Calculated properties

## BaSi2O2N2 (Pbcn), F on O's site, in the growth that favours it most
r²SCAN with HSE06 band edges results
remark: further charges may be stable
defect formation enthalpy with the Fermi energy at midgap: -0.10 eV

## chalcopyrite ZnSiP2
revPBE0 results
calculated smallest direct gap: 2.720 eV
observed: smallest direct gap 2.96 eV (chalcopyrite, 298 K, at Gamma)

## LaYV2O8 (I-4m2), (101) facet, terminated by Y over 2 O, from the bulk band edges
HSE06 results
VBM depth below vacuum: 6.97 eV

## Mg5Te4Se (P3m1)
r²SCAN+rVV10 and r²SCAN results
elastic tensor component C11: 59.2 GPa
elastic tensor component C12: 33.1 GPa
elastic tensor component C13: 28.1 GPa
elastic tensor component C33: 64.5 GPa
elastic tensor component C44: 11.5 GPa
elastic tensor component C14: -0.3 GPa

## Li3TaSeS3 (R3m)
r²SCAN+rVV10 results
first-neighbor distance r(Ta–S): 2.27 Å
first-neighbor distance r(Ta–Se): 2.40 Å
first-neighbor distance r(Li–S): 2.48 Å

## HfSi2/InAlAs2(001) interface
r2SCAN results
energy per unit interface area: 0.103 J/m^2

## Y2CrNiSi2C (Cm)
r²SCAN + SOC results
orbital moment μ_L of Cr for b-axis magnetisation: -0.009 Bohr magnetons
orbital moment μ_L of Ni for b-axis magnetisation: 0.003 Bohr magnetons
m_orb(Cr) for M ∥ [0.42 0 1]: -0.010 Bohr magnetons
m_orb(Ni) for M ∥ [0.42 0 1]: 0.002 Bohr magnetons

## DyRh2Si2 (I4/mmm)
r2SCAN results
ħΩ_p: 4.4 eV
Fermi-surface rms of the electron group velocity: 0.52 ×10⁶ m/s
total DOS at the Fermi level (both spins): 0.44 per eV per atom
λ: 0.34
electron–phonon transport coupling constant λ_tr: 0.34
phonon energy at which the cumulative transport electron-phonon coupling reaches half its total: 18 meV

## delta-WN (P-6m2), +5.4% shear strain between [1-100] and [11-20]
HSE06 results
lowest zone-centre optic mode frequency (negative when imaginary): 437.1 1/cm

## Ni3Sn-type LaAl3, on the r2SCAN structure
RPA results
E_f: -0.49 eV atom⁻¹
observed: formation enthalpy -176 kJ/mol (powder, direct calorimetry)

## GdTbAg2Te4 (Cmm2)
r²SCAN+rVV10 results
electron effective mass along [001]: 0.48 m₀
electron effective mass along b: 0.59 m₀
electron effective mass along [100]: 0.71 m₀

## L10 FePd
r2SCAN results
mean atomic volume: 13.7 Å³/atom

## Fe4Ru8Ga3Ge (R-3m)
r2SCAN results
remark: metallic, and in good metals electrons carry most of the heat
bulk/shear modulus ratio: 1.98
longitudinal sound velocity: 6.22 km/s
transverse acoustic velocity: 3.42 km/s
average sound speed v_avg: 3.81 km/s
θ_Debye: 480 K
minimum lattice contribution to the thermal conductivity: 1.3 W/(m K)

## Mg3Pd4Cu (R-3m)
r2SCAN results
first-neighbor distance r(Mg–Pd): 2.62 Å
first-neighbor distance r(Pd–Cu): 2.66 Å

## SiO2 (I-42d), at 600 K
r2SCAN results
median heat-carrier speed: 5.2 km/s

## K2Na3InCl6 (C2/m)
r²SCAN+rVV10 results
magnitude of the In quadrupole coupling constant: 34.7 MHz
frequency of the uppermost In NQR line: 5.71 MHz